DFT results

Heusler Ni2MnIn was studied in r2SCAN, where its Ni spin magnetic moment ms equals 0.53 μB and its Mn spin magnetic moment ms equals 3.85 μB. In experiments on it, the ordered moment is 0.2 μB (for Ni, 50 K, neutron powder diffraction) and the ordered moment is 3.7 μB (for Mn, 15 K, XMCD).

Within r2SCAN+D3, α-nickel(II) sulfide (space group P6_3/mmc) (remark: D3 may have made this false) is found to have a Ni spin magnetic moment ms of 1.19 μB. In experiments on it, the ordered moment is 1.7 μB (nickel arsenide structure, for Ni, low-temperature antiferromagnetic phase).

Within r2SCAN, infinite-layer LaNiO2 is found to have a Ni spin magnetic moment ms of 0.98 μB.

Within vdW-DF-cx, L12 trinickel aluminide is found to have a Ni spin magnetic moment ms of 0.26 μB. Experiment gives Ni3Al (Pm-3m) an ordered moment of 0.075 μB (cubic Cu3Au type (L1_2), for Ni, magnetisation).